{"compound": "HfZr2NbSe8", "space_group": "I4/mmm", "method": "MACE-MPA-0 (machine-learned potential)", "remark": "without LO-TO splitting", "highest phonon wavenumber at q = 0 (without LO–TO splitting) [cm^-1]": 168}
{"compound": "O6SnTa2", "space_group": "C2/m, No. 12", "method": "PBEsol", "remark": "without LO-TO splitting", "highest phonon wavenumber at q = 0 (without LO–TO splitting) [cm^-1]": 803}
{"compound": "tellurantimony (Sb2Te3)", "system": "-0.8% uniaxial strain along [1-100]", "method": "rVV10", "remark": "without LO-TO splitting", "highest phonon wavenumber at q = 0 (without LO–TO splitting) [cm^-1]": 156, "expt.": "unstrained Sb2Te3 (rhombohedral layered tetradymite type, R-3m): highest zone-centre phonon = 165.3 cm⁻¹ (single crystal, 300 K, Raman spectroscopy)"}
{"compound": "CuNaSe", "space_group": "Cmcm, No. 63", "system": "at 4 GPa", "method": "r2SCAN+D3(BJ)-ATM", "remark": "without LO-TO splitting", "highest phonon wavenumber at q = 0 (without LO–TO splitting) [cm^-1]": 325}
{"compound": "Au3Sn6BiSb2", "space_group": "C2/m", "system": "+1.5% uniaxial strain along [001]", "method": "PET-OMat-S (machine-learned potential)", "remark": "without LO-TO splitting", "highest phonon wavenumber at q = 0 (without LO–TO splitting) [cm^-1]": 119}
{"compound": "N8O6P6Sr3", "space_group": "P-3, No. 147", "method": "r²SCAN", "remark": "without LO-TO splitting", "highest phonon wavenumber at q = 0 (without LO–TO splitting) [cm^-1]": 1234}
{"compound": "chalcopyrite InLiTe2", "system": "+2.4% biaxial strain in the (110) plane", "method": "PBEsol", "remark": "without LO-TO splitting", "highest phonon wavenumber at q = 0 (without LO–TO splitting) [cm^-1]": 313}
{"compound": "CdHg2Se5Zn2", "space_group": "I-4m2, No. 119", "system": "+2% biaxial strain in the (001) plane", "method": "r²SCAN", "remark": "without LO-TO splitting", "highest phonon wavenumber at q = 0 (without LO–TO splitting) [cm^-1]": 206}
{"compound": "In5N4P", "space_group": "R3m, No. 160", "system": "-1.5% uniaxial strain along [0001]", "method": "PBEsol", "remark": "without LO-TO splitting", "highest phonon wavenumber at q = 0 (without LO–TO splitting) [cm^-1]": 562}
{"compound": "FeGaMn2", "space_group": "F-43m, No. 216", "method": "r²SCAN", "remark": "doubtful; without LO-TO splitting", "highest phonon wavenumber at q = 0 (without LO–TO splitting) [cm^-1]": 275}
{"compound": "Al4CuRh2", "space_group": "R-3m, No. 166", "method": "MACE-MPA-0 (machine-learned potential)", "remark": "without LO-TO splitting", "highest phonon wavenumber at q = 0 (without LO–TO splitting) [cm^-1]": 331}
{"compound": "C4SiTi2V", "space_group": "P3m1, No. 156", "system": "-0.5% uniaxial strain along [11-20]", "method": "r²SCAN", "remark": "without LO-TO splitting", "highest phonon wavenumber at q = 0 (without LO–TO splitting) [cm^-1]": 789}